First-principles data

- Y₅Ag₂Sb (space group I4/mcm): r²SCAN+rVV10 mean atomic volume 26.5 Å³ per atom
- WRuRhIr (space group Pmmm): r²SCAN mean atomic volume 14.2 Å³ per atom
- ZnAl₂ (space group I4/mmm): r²SCAN mean atomic volume 15.5 Å³ per atom
- Sr₃Ga₂Cu₂O₅Se₂ (space group I4/mmm), +0.5% uniaxial strain along [100]: PBEsol mean atomic volume 14.7 Å³ per atom
- C₁₅H₁₇N₃O₅ (space group P2₁): r²SCAN+rVV10 mean atomic volume 9.0 Å³ per atom
- Ru₄Al₃Si (space group R3̄m): r²SCAN mean atomic volume 13.0 Å³ per atom
- MgIn₂P₁₂N₂₂ (space group C2/m): HSE06 mean atomic volume 11.9 Å³ per atom
- In₃VO₇ (space group R3m), -2% biaxial strain in the (0001) plane: r²SCAN mean atomic volume 14.5 Å³ per atom
- SrHN (space group I4mm): PBEsol mean atomic volume 13.9 Å³ per atom
- C4Cl6Ge2O4Ru (space group P21/c), at 2 GPa: r²SCAN+D3(BJ) mean atomic volume 19.1 Å³ per atom; vs observed: C4Cl6Ge2O4Ru (P21/c) at ambient pressure: volume 22.58 Å³/atom (diffraction)
- Pd15PtIn4 (space group P4/mmm): r²SCAN mean atomic volume 15.8 Å³ per atom
- LiBa₂AsO (space group P2₁/m): r²SCAN+rVV10 mean atomic volume 24.7 Å³ per atom